MnPt₃O₆ (space group No. 65) was studied in r²SCAN, where its magnetic moment equals 0.00 μ_B/atom. NaAlSBr₂ (space group No. 46) was studied in r²SCAN, where its formation energy from the elements equals -1.43 eV atom⁻¹. fluorite-type barium difluoride (+2.4% axial strain in the [001] direction) was studied in PBEsol (remark: without LO-TO splitting), where its ω_max(Γ) equals 249 cm⁻¹. Experiment gives unstrained BaF2 (fluorite, Fm-3m) a highest zone-centre phonon of 240.9 cm⁻¹ (single crystal, 300 K, Raman spectroscopy). NbOS (space group No. 129) was studied in r2SCAN+rVV10, where its volume equals 12.9 Å^3/atom. GaBAs₂ (space group No. 160) ((0001) in-plane biaxial strain of -1.5%) was studied in PBE+D4, where its energy difference ΔE with respect to the unstrained lattice equals 5.548 meV atom⁻¹ and its average in-plane stress (σxx + σyy)/2 (tensile > 0) equals -3.228 GPa. SmTm (space group Fd-3m) was studied in PBEsol, where its isochoric thermal pressure coefficient γV at 300 K calculated with PBEsol equals 1.36 MPa/K and its abs((∂p/∂T)_V) (PBEsol, 300 K) equals 1.36 MPa/K. Ti₂AlN MAX phase ((0001) in-plane biaxial strain of +1.2%) was studied in PET-OMAD-S (machine-learned potential), where its energy difference ΔE with respect to the unstrained lattice equals 3.329 meV atom⁻¹ and its average in-plane stress (σxx + σyy)/2 (tensile > 0) equals 3.402 GPa. Within r2SCAN, harmonic, CaNiH₃ (space group No. 221) is found to have a r2SCAN wavenumber of the lowest Γ-point optical phonon (negative when imaginary) of 197 cm⁻¹, a highest optical phonon frequency at the Gamma point calculated with r2SCAN without LO/TO splitting of 1179 cm⁻¹, a min. cell-doubling phonon freq. (r2SCAN, imaginary as negative) of 136 cm⁻¹, a max. imag. phonon freq. (r2SCAN, listed as negative, 0 if none) of 0 cm⁻¹, a highest lattice vibrational frequency from the r2SCAN meta-GGA of 1271 cm⁻¹ and a r2SCAN phonon frequency averaged over all modes of 649 cm⁻¹. Within r²SCAN, HfNbC2 (space group P4/mmm) is found to have a density of states within about 0.2 eV of the Fermi energy of 0.281 states/eV per atom and a Fermi velocity averaged over the Fermi surface of 7.530 10⁵ m/s. TlInBr₂ (space group No. 166) was studied in AFQMC on cohesion (with the RPA's size correction), where its E_coh (AFQMC) equals 2.83 eV atom⁻¹ and its correlation share of E_coh equals 41 %. LuZrOs₂ (space group No. 225) was studied in r²SCAN, where its volume equals 17.8 Å^3/atom. ZrRh (111) (space group No. 63) was studied in r²SCAN, where its electron work function equals 4.03 eV. ruthenium diselenide (RuSe₂) (space group No. 122) was studied in r²SCAN, where its crystallographic density Dx equals 5.64 g/cm³, its ΔE vs. competing phases equals 488 meV atom⁻¹, its crystal binding energy relative to isolated atoms equals 3.82 eV atom⁻¹ and its Fermi-level density of states equals 0.77 per eV per atom. As measured, RuSe2 (Pa-3) has a cohesive energy of 4.59 eV per atom (heats of formation). As measured, RuSe2 (pyrite, Pa-3) has a density of 8.25 g/cm³. Within SevenNet-0 (machine-learned potential), B2 PdCu ((001) in-plane biaxial strain of +1.2%) is found to have a lowest zone-center optical phonon frequency (negative if imaginary) of 192.3 cm⁻¹. K₄TiOS₃ (space group No. 160) was studied in HSE06, where its calculated energy band gap equals 3.48 eV. Within PBEsol, LuTl₃ (space group No. 221) is found to have a Hill shear modulus of 16.78 GPa, a modulus of elasticity (Hill average) of 45.80 GPa, a C11 of 71.80 GPa, a C12 of 48.74 GPa, a C44 of 21.58 GPa and a νH of 0.365. Within SevenNet-0 (machine-learned potential), Mg₂Hg₃S₄Se (space group No. 160) is found to have an incompressibility of 47 GPa. copper indium oxide (CuInO₂) (space group No. 194) (using the CuGaO₂ cell parameters) was studied in LDA, where its calculated energy band gap equals 1.10 eV. Within HSE06, KBaCeTaO6 (space group F-43m) is found to have a calculated energy band gap of 3.95 eV. Within PBE, PdPt₄Ga₃ (space group No. 65) is found to have a volume of 15.2 Å^3/atom. Within r2SCAN+D3(BJ), the neutral Te vacancy (V_Te) (site 2 of 4) in a sheet of Bi₂Sb₂SeSTe₄ (20-atom cell, chemical potentials of the pure elements) (remark: doubtful: it includes the strain energy of another functional's geometry) is found to have a formation energy of 2.10 eV. LiSn₃ (space group No. 139) was studied in r²SCAN, where its volume equals 24.6 Å^3/atom. Within r²SCAN, Ti₂H₃ (space group No. 224) is found to have a magnetic moment of 0.00 μ_B/atom. Within PBEsol, LiPd (space group No. 187) (remark: without LO-TO splitting) is found to have an ω_max(Γ) of 416 cm⁻¹. Within r2SCAN+rVV10, Fr₂TeI₄Br₂ (space group No. 139) is found to have a magnetic moment of 0.00 μ_B/atom. Within PBEsol, MoVC₂ (space group No. 160) is found to have a volume of 11.8 Å^3/atom. Within PBE, InGaN2 (space group P3m1) (remark: doubtful: it includes the strain energy of another functional's geometry) is found to have a formation energy from the elements of -0.08 eV atom⁻¹. cubic rhodium monosilicide (space group No. 198) (compare: structure) was studied in PBE against the same structure, where its ΔE_PBE relative to the trial's reported lower-energy structure equals 28 meV atom⁻¹. Within r2SCAN+rVV10, BaRu₄P₄ (space group No. 65) is found to have a volume of 21.5 Å^3/atom. Within r²SCAN, TiPtAl (space group P63/mmc) is found to have a flat-surface absorptance averaged over the solar spectrum of 39 %, a plasmonic figure of merit −ε′/ε″ at 633 nm of 0.27, a reflectance (633 nm) of 56 %, a T_vis (daylight, 10 nm thick film) of 30 %, a variation of reflectance R with polarisation at 633 nm of 18 points and an intermediate-to-maximum principal plasma frequency ratio of 0.50. Within r2SCAN+rVV10, RuP₂O₇ (space group No. 4) is found to have a maximum atomic magnetic moment μ_max of 1.12 Bohr magnetons, a net magnetization of 0.00 T and an energy of the lowest non-ferromagnetic order relative to the ferromagnetic state of -16 meV per magnetic atom. K₂OsCl₄F₂ (space group No. 139) was studied in a test of r2SCAN+rVV10's magnetic order (no splitting calculated), where its mean AM spin splitting at the HSE06 level equals 0.000 eV.